SrAu3Si2 [C2/m] by r2SCAN meta-GGA → free-carrier plasma frequency 4.16 eV, rms band velocity at the Fermi level 5.95 ×10⁵ m/s, ρ·λ 18.4 ×10⁻¹⁶ Ω m², lowest plasma frequency ωp 2.83 eV, ħω_p (max) 5.27 eV, ρ × λ (best axis) 12.5 ×10⁻¹⁶ Ω m²
Gd3O4Cl [No. 63] by r2SCAN shifted to the HSE06 gap → na(589 nm) 1.95, nb(589 nm) 1.94, n (E ∥ c, λ = 589 nm) 1.96
Al2Se3 (aluminum selenide) [No. 44], at a temperature of 300 K by r2SCAN+rVV10 → phonon thermal conductivity in the a direction inside one 100 nm grain 10 W/mK, phonon thermal conductivity in the b direction inside one 100 nm grain 4.4 W/mK, lattice contribution to the thermal conductivity along c within one grain of size 100 nm 4.1 W/mK
beta-Ca3Al2N4 by r2SCAN meta-GGA → elastic stiffness constant C46 23.6 GPa
ordered Ba0.5Sr0.5F2 [No. 123] by r2SCAN meta-GGA → one-dimensional rms displacement of Ba atoms at 298 K 0.087 angstrom, one-dimensional rms displacement of Sr atoms at 298 K 0.088 angstrom, one-dimensional rms displacement of F atoms at 298 K 0.108 angstrom
alpha-tungsten monoboride [No. 141] by r2SCANh → volume 10.3 Å3/atom; vs lab value: volume 10.27 Å³/atom (diffraction)
InSi2P [No. 29] by r2SCAN+rVV10 → calculated Eg 1.13 eV
ordered Sn0.75Ge0.25O2 [No. 71] by r2SCAN shifted to the HSE06 gap → na(589 nm) 2.03, nb(589 nm) 1.96, n (E ∥ c, λ = 589 nm) 1.95